Computed values

BiSb3S2Te4 in Cm, No. 8 (-0.8% axial strain in the [100] direction) was studied in PBE+D3(BJ) (remark: doubtful: the gap is so narrow that the bands may be crossed or inverted), where its calculated bandgap equals 0.10 eV.
hexagonal indium manganite in P63cm, No. 185 was studied in DFT-r2SCAN, where its highest magnetic moment on any atom equals 3.17 μB and its energy of the lowest non-ferromagnetic order relative to the ferromagnetic state equals -72 meV per magnetic atom. Measurements on it find an ordered moment of 3.25 μB (for Mn, at 1.5 K, by neutron diffraction, on a powder).
LuAlF6 in P21/c was studied in r2SCAN, of the electrons alone, at long wavelengths, where its index of refraction (n) equals 1.401 and its birefringence δ equals 0.001.
SiCH2Br2 in Ima2, No. 46 was studied in r2SCAN+rVV10, where its formation energy from the elements equals -0.52 eV/atom.
Within PBE+U, SrGd2Nb2O9 in Cmc21, No. 36 is found to have a max. atomic spin moment m_s of 6.840 μB.
silicon(IV) oxide in I-4m2, No. 119 (biaxially strained by +0.75% in the (100) plane) was studied in DFT-PBEsol, where its calculated direct gap E_g,dir equals 5.750 eV. In experiments on unstrained SiO2 (P42/mnm), the optical gap is 8.75 eV (single crystal, 290 K, optical absorption threshold).
YAu4Si2 in Cmmm was studied in DFT-r2SCAN, where its calculated bandgap equals 0.00 eV.
Within DFT-r2SCAN, Lu5YNiCu3 in P4mm is found to have a formation energy from the elements of -0.23 eV/atom.
SnGe4Si in I-4m2, No. 119 was studied in PET-OMAD-S (machine-learned potential), where its minimum optical phonon frequency ω_min at the Γ point (imaginary modes negative) equals 53.94 cm^-1.
RuWMo2 in Fm-3m was studied in DFT-PBEsol, where its Debye characteristic temperature from elastic data equals 363.7 K.
Pb3IF5 in P21/m was studied in DFT-PBE, where its V/N equals 21.6 Å^3/atom.
Within DFT-r2SCAN, YMg2Si2 in P42/mnm, No. 136 is found to have a density of 3.12 g/cm³, an E_compound − E_competing phases of 122 meV/atom, an atomization energy per atom of 3.74 eV/atom and a DOS at the Fermi level of 0.37 per eV per atom.
silver indium disulfide in R-3m, No. 166 was studied in DFT-r2SCAN, where its density equals 5.97 g/cm³ and its E_compound − E_competing phases equals 45 meV/atom. When AgInS2 (chalcopyrite, I-42d) is measured, the density is 5 g/cm³ (X-ray).
Within DFT-r2SCAN, Hf2ZrW2N5 in Imm2, No. 44 is found to have a V/N of 11.1 Å^3/atom.
Within PET-OMAD-S (machine-learned potential), TiNi2Sn in Fm-3m, No. 225 is found to have an incompressibility of 160 GPa.
Within SevenNet-0 (machine-learned potential), tetragonal YC2 in I4/mmm (at 12 GPa) is found to have a V/N of 12.8 Å^3/atom. In the lab, YC2 (I4/mmm) at ambient pressure shows a volume of 13.95 Å³/atom (diffraction).